YScAl4N6 (space group Cm)
functional: DFT-LDA
theoretical band-gap energy: 2.4 eV

rocksalt lanthanum monosulfide (space group Fm-3m)
functional: DFT-LDA
theoretical band-gap energy: 0.0 eV
measured: band gap = 0 eV (a metal, no gap)

zinc aluminum selenide (ZnAl2Se4) (space group Ama2)
functional: HSEsol
theoretical band-gap energy: 2.5 eV
measured: ZnAl2Se4 (I-4): band gap = 3.52 eV (13 K, optical energy gap)

CuAl (space group P63/mmc), on the lattice of AgAl
functional: r2SCAN meta-GGA
theoretical band-gap energy: 0.0 eV
measured: unstrained CuAl (body-centered orthorhombic): band gap = 0 eV (metallic, no gap)